Computed values

- Cs2BiCl5 in Cmcm: HSE calculated least direct gap 4.19 eV
- SrPdTl2 in Cmcm: r²SCAN+rVV10 share of sunlight that a flat surface absorbs 37 %, plasmonic quality −ε1/ε2 at 633 nm 0.18, reflectance at 633 nm 55 %, transmittance of daylight through a film 10 nm thick 28 %, contrast of the reflectance between polarisations at 633 nm 8 points
- LiH2PO4 in Cc: r²SCAN magnetic moment 0.00 μB/atom
- MgAgAl in Imma: r²SCAN, from the optical spectrum plasma energy of the free electrons 5.46 eV
- HfPt4Cu in P4/mmm: GGA-PBE magnetic moment 0.00 μB/atom
- Bi1 Fe1 V1 in No. 216: GGA-PBEsol volume 16.8 Å³/atom
- Ca1 Cd2 P2 in No. 164: WC calculated band gap 0.84 eV [measured: band gap 1.58 eV (powder, photoluminescence)]
- C1 Si1 W2 in No. 187: PET-MAD-S 1.6 (machine-learned potential) bulk modulus 278 GPa